{"formula": "Hf3Y4O12", "sg": "P-1", "xc": "r2SCAN", "C11 [GPa]": 301, "C12 [GPa]": 137, "C13 [GPa]": 126, "C22 [GPa]": 251, "C23 [GPa]": 123, "C33 [GPa]": 261}
{"formula": "C6H15NO8", "sg": "P21", "case": "negative charge carriers (e⁻)", "xc": "HSE06 + SOC", "remark": "The electrons are so heavy that they may hop rather than move in bands, which the calculation assumes", "Seebeck coefficient at 600 K and a carrier concentration of 1e+18 cm⁻³ [μV K⁻¹]": -750, "Seebeck coefficient at 600 K and a carrier concentration of 1e+19 cm⁻³ [μV K⁻¹]": -551, "Seebeck coefficient at 600 K and a carrier concentration of 1e+20 cm⁻³ [μV K⁻¹]": -352, "Seebeck coefficient at 600 K and a carrier concentration of 1e+21 cm⁻³ [μV K⁻¹]": -148}
{"formula": "Po2Te3", "sg": "R-3m", "xc": "PBEsol", "electron-phonon resistivity ρe-ph at 300 K in the lowest-resistivity direction (SOC included) [μΩ-cm]": 20.21, "ρ_max/ρ_min over crystal directions (SOC included)": 1.52, "Ziman electron-phonon resistivity at 77 K with SOC [μΩ-cm]": 5.17, "phonon-limited (1/ρ)(dρ/dT) at T = 300 K (with SOC) [% per K]": 0.339, "Drude relaxation time at 300 K with spin-orbit coupling [fs]": 4.5, "Drude plasma frequency ωp from PBEsol with SOC [eV]": 6.90}
{"formula": "wurtzite cobaltous oxide", "xc": "r2SCAN+U", "remark": "without LO-TO splitting", "highest optical phonon frequency at Γ [cm^-1]": 540, "expt.": "CoO (distorted rocksalt, antiferromagnetic, Fm-3m): highest zone-centre phonon = 363.1 cm⁻¹ (single crystal, 8 K, infrared reflectivity)"}